PBEsol, harmonic, at constant volume predicts that KCdP (P63/mmc) (element: K) has a harmonic C_v(298 K) from PBEsol of 71.1 J/(mol K).
DFT (PBEsol) predicts that Al4P3As (R3m) has a lowest optical phonon frequency at Γ (imaginary shown as negative) of 67.26 cm⁻¹, a mean electronic dielectric constant ε_∞ of 8.606, a mean coefficient of linear thermal expansion at T = 300 K of 3.333 ppm/K, a macroscopic Grüneisen parameter at 300 K of 0.500, a C_P(T = 300 K) of 168.48 J/(mol K) and a S(298.15 K) of 180.72 J/(mol K).
PBEsol, harmonic predicts that cubic cesium silver lutetium chloride Cs2AgLuCl6 (Fm-3m) has a phonon entropy at 298 K calculated with the PBEsol functional of 481 J/(mol K), a minimum phonon wavenumber over wave vectors that double the unit cell (DFT-PBEsol, negative when imaginary) of 27 cm⁻¹, a highest Γ-point phonon frequency without LO-TO splitting (PBEsol) of 297 cm⁻¹, an average phonon frequency (PBEsol) of 106 cm⁻¹, a phonon zero-point energy (ZPE) with the PBEsol functional of 19.8 meV/atom and a top-to-bottom frequency ratio of the lowest-lying gap in the PBEsol phonon spectrum (1 when there is no gap) of 1.14.
a learned potential, quasi-harmonic to first order, at constant pressure, on a structure that the potential relaxed and DFT didn't gives tetragonal intermetallic Tb3Rh4In (P4/mmm) a heat capacity at constant pressure at 300 K by a learned potential of 197.6 J/(mol K).
PBEsol+DMFT at 600 K with a fixed double counting, paramagnetic gives tetragonal lutetium nickel phosphide LuNi4P2 (P42/mnm) an energy gap from paramagnetic DMFT of 0.0 eV, a m*/m_band (DMFT) of 1.3, a Sommerfeld parameter γ per f.u. in dynamical mean-field theory (DMFT) of 12.2 mJ/(mol K²), a largest equal-time local moment along one axis in DMFT of 1.01 μB and a maximum persistent local moment μ_loc (one Cartesian component, paramagnetic DMFT) of 0.1 μB. In the lab, it shows a band gap of 0 eV (a metal, no gap) and a Sommerfeld coefficient of 15.61 mJ/(mol K²) (below 10 K, from the heat capacity, on a polycrystal).
PBEsol with the coupling to phonons gives AuCu3-type Ga3Sc a linear specific heat coefficient of 6.85 mJ/(mol K²). In experiments on Ga3Sc (Pm-3m), the Sommerfeld coefficient is 7.04 mJ/(mol K²) (below 8 K, from the heat capacity, on a single crystal).
PBEsol, quasi-harmonic to first order, at constant pressure, with the electrons' part, if any gives cubic La3Po4 (I-43d) an isobaric heat capacity C_p at 300 K (PBEsol) of 181.3 J/(mol K).
a learned potential, harmonic, on a structure that the potential relaxed and DFT didn't gives monoclinic Cs4S5Sb2 (C2) an upper edge divided by lower edge of the lowest-frequency gap in the phonon spectrum computed with a machine-learning force field (1 without a gap) of 1.09, an E_ZP (ML potential) of 24.4 meV/atom and a MLIP vibrational entropy S_vib at 298 K of 495 J/(mol K).
a learned potential, harmonic, on a structure that the potential relaxed and DFT didn't gives Li2GeSiO5 (Cm) an upper edge divided by lower edge of the lowest-frequency gap in the phonon spectrum computed with a machine-learning force field (1 without a gap) of 1.04, an E_ZP (ML potential) of 87.5 meV/atom and a MLIP vibrational entropy S_vib at 298 K of 146.7 J/(mol K).
DFT (PBEsol) gives 2H-ScCuO2 (P63/mmc) a S(298.15 K) of 90.48 J/(mol K).
PBEsol, harmonic gives Dy3Te2S3 (C2/m) a top-to-bottom frequency ratio of the lowest-lying gap in the PBEsol phonon spectrum (1 when there is no gap) of 1.11, a phonon zero-point energy (ZPE) with the PBEsol functional of 28.3 meV/atom, a phonon entropy at 298 K calculated with the PBEsol functional of 303.2 J/(mol K) and a harmonic C_v(298 K) from PBEsol of 188.8 J/(mol K).
DFT (PBEsol) gives rhombohedral gallium scandium indium nitride GaScIn2N4 (R-3m) a S(298.15 K) of 171.76 J/(mol K).
PBEsol, quasi-harmonic to first order, at constant pressure predicts that cubic intermetallic LuNi2Al (Fm-3m) has an isobaric heat capacity C_p at 300 K (PBEsol) of 98.4 J/(mol K).
PBEsol, harmonic predicts that tetragonal lanthanum palladium germanide LaPd2Ge2 (I4/mmm) (element: Ge) has a top-to-bottom frequency ratio of the lowest-lying gap in the PBEsol phonon spectrum (1 when there is no gap) of 1.18, a phonon zero-point energy (ZPE) with the PBEsol functional of 24.1 meV/atom, a phonon entropy at 298 K calculated with the PBEsol functional of 201.0 J/(mol K), a phonon band centre of the Ge sublattice (DFT-PBEsol) of 165 cm⁻¹, a PBEsol average force constant of germanium of 132 N/m and a single-axis r.m.s. vibration amplitude of germanium at 0 K calculated with the PBEsol functional of 0.0431 Å.
DFT (PBEsol) gives AlB2-type B2Nb (at a pressure of 6 GPa) a S(298.15 K) of 37.56 J/(mol K). In experiments on B2Nb (P6/mmm) at ambient pressure, the standard entropy is 37.7 J/(mol K) (298 K).
DFT (PBEsol) predicts that tetragonal potassium lithium telluride KLiTe (P4/nmm) has a lowest optical phonon frequency at Γ (imaginary shown as negative) of 68.44 cm⁻¹, a mean coefficient of linear thermal expansion at T = 300 K of 29.03 ppm/K, a CTE perpendicular to c at 300 K of 29.90 ppm/K, an α_c at 300 K of 27.28 ppm/K, a macroscopic Grüneisen parameter at 300 K of 1.377 and a C_P(T = 300 K) of 72.90 J/(mol K).